Calculated properties

When an Y_Th center in Rb2ThF6 in P-62m (in the growth that favours it most) is calculated with r2SCAN with HSE06 band edges (remark: further charges may be stable), the defect formation energy at mid-gap is -1.15 eV.

We ran the study of a defect (r2SCAN, against HSE06's band edges) on a F_i center in kyanite (Al2SiO5) in P-1 and found that its defect formation enthalpy at mid-gap EF under the growth conditions most favourable to the defect is 3.59 eV and its formation energy of interstitial F at mid-gap, referenced to elemental F is 0.44 eV.

We ran r2SCAN+U on CaFeP2O7 in P-1 (at 300 K) and found that its κph ∥ a is 2.1 W/m·K, its lattice contribution to the b-axis thermal conductivity is 1.5 W/m·K and its κL along c is 1.4 W/m·K.

We ran r2SCAN+rVV10 on La6P2NSe3 in C2/m and found that its L* value is 52, its CIELAB a* is -8, its b* is -10 and its C* value in CIELAB color space is 13.

When Ba3BeZr6Cl18 in R-3c is calculated with r2SCAN+rVV10 shifted to the HSE06 gap, the n⊥c (λ = 589 nm) is 2.41 and the index of refraction along c at a wavelength of 589 nm is 2.44.

When Nb2P3 in P-6m2 is calculated with r2SCAN+SOC, the E_f is -0.79 eV/atom.

When Zn6As5 in R-3c is calculated with r2SCAN, the reflectance at 450 nm is 48 %, the reflectance at 550 nm is 43 %, the reflectance at 633 nm is 38 % and the reflectance at 650 nm is 37 %.

We ran r2SCAN+rVV10 on CuCoAuSe3 in Pca2_1 (remark: the magnetic order is undecided) and found that its magnetization M is 0.12 μB/atom.

When an Al_Si center in NaLi3SiO4 in I4_1/a (in the growth that favours it most) is calculated with r2SCAN with HSE06 band edges (remark: further charges may be stable), the defect formation energy at the valence band maximum (q = +1) is 1.63 eV and the defect formation energy at the valence band maximum (q = -1) is 3.07 eV.

We ran r2SCAN+rVV10 on La4SiAs2S in P2/m and found that its worst-axis ρ0λ is 123 ×10⁻¹⁶ Ω m².

We ran HSE06 on CuInSnTe4 in I-4 and found that its theoretical direct band gap is 1.266 eV.

We ran HSE06 on WAlO4 in C2/m and found that its volume per atom is 9.8 A^3/atom. Experiment gives it a volume of 9.78 Å³/atom (diffraction).

We ran HSE06 on the (100) surface of AuGa5Te8 in C2 (ending in half a plane of Te over Ga, from the bulk band edges) and found that its VBM depth below vacuum is 5.19 eV.

We ran HSE06+D3 on C2H12N12O4 in C2/c (at 2 GPa) and found that its volume per atom is 8.5 A^3/atom. Measurements on C2H12N12O4 (C2/c) at ambient pressure find a volume of 9.21 Å³/atom (173 K, diffraction).

We ran HSE06 on ScZr3 in P-6m2 and found that its lowest zone-centre optic mode frequency (negative when imaginary) is 80.24 cm-1.

We ran r2SCAN+rVV10 on Rb3Ag2Br7 in I4/mmm and found that its real part of the relative permittivity at 633 nm is 0.05 and its absorptive part ε2 of the complex permittivity for 633 nm light is 1.0.